Computed values

Compound & Space group & System & Functional & Remark & Result & observed \\
\hline
Ga2GeBr6Cl2 & P-3 & - & r2SCAN+rVV10 shifted to the HSE06 gap & - & long-wavelength limit of the optical refractive index n$_{∞}$ 1.97; ε$_{∞}$ 3.89; refractive index n (λ = 589 nm) 2.06; long-wavelength refractive-index anisotropy 0.028; 589 nm birefringence 0.033; Abbe value 15 & - \\
BaPr$_{2}$Te$_{2}$F$_{4}$ & I4/mmm & (110)-oriented surface & r²SCAN & - & γ$_{surf}$ 0.40 J/m^2 & - \\
Ba$_{3}$Ag$_{4}$In$_{4}$ & Immm & - & r²SCAN & - & R(450 nm) 46 %; R(550 nm) 65 %; R(633 nm) 70 %; R(650 nm) 70 % & - \\
c-Zr$_{3}$N$_{4}$ & - & Ta$_{\mathrm{Zr}}$ center & r2SCAN with HSE06 band edges & - & (1+/0) level relative to the valence band maximum 1.56 eV; (1+/0) level's depth below the conduction band minimum 0.00 eV & - \\
InGaZnO$_{4}$ & P2/m & Hf$_{\mathrm{In}}$-Si$_{\mathrm{Ga}}$ pair, an ordered alloy & r²SCAN & - & association energy (isolated defects minus complex) for Hf$_{\mathrm{In}}$ (q = +1) + Si$_{\mathrm{Ga}}$ (q = +1) -> (Hf$_{\mathrm{In}}$–Si$_{\mathrm{Ga}}$) (q = +2) -0.12 eV & - \\
Si–B–P–O glass (14.9 at.% Si, 13.9 at.% B, 5.9 at.% P and 65.3 at.% O) & - & - & r2SCAN with HSE06's shift & a learned potential made the glass & calculated Tauc gap 7.499 eV; n(633 nm) 1.466 & - \\
Au$_{2}$Se$_{3}$ & C2/c & - & r2SCAN+rVV10 & - & electron effective mass at 8° from [10$\bar{1}$] 0.53 m_e; electron effective mass along the b axis 0.58 m_e; electron mass 25° off the ab-plane normal 0.95 m_e & - \\
ScMoC2 & P63/mmc & - & r²SCAN & - & product of resistivity and electron mean free path along the least favourable axis 27.5 ×10⁻¹⁶ Ω m² & - \\
Re(0001)–rhombohedral perovskite-type LaAlO$_{3}$(11$\bar{2}$0) interface & - & - & r2SCAN+rVV10 with HSE06 band edges & - & Schottky barrier height for electrons 1.49 eV & - \\
Ta$_{2}$MoGa & P4/mmm & - & r²SCAN & - & unscreened free-carrier plasma energy ħω_p 4.36 eV; smallest principal Drude plasma energy ħω_p 3.91 eV; position of the lowest plasmon resonance 21.21 eV; solar-weighted absorptance of an optically thick sample 42 %; luminous transmittance of a 10 nm thick film 17 %; spectral width of the hyperbolic regime 0.00 eV & - \\
AlN & P4$_{2}$/mnm & (110)-oriented surface, 5.6 Å film & HSE12s & - & calculated minimum vertical band gap 3.295 eV & AlN (F-43m): smallest direct gap 5.93 eV (film, spectroscopic ellipsometry) \\
C$_{11}$H$_{10}$N$_{2}$O$_{3}$ & P2$_{1}$/m & - & r2SCAN+rVV10 & - & E above hull 284 meV atom⁻¹; cohesion energy 5.03 eV per atom; ρ$_{calc}$ 1.50 g/cc & - \\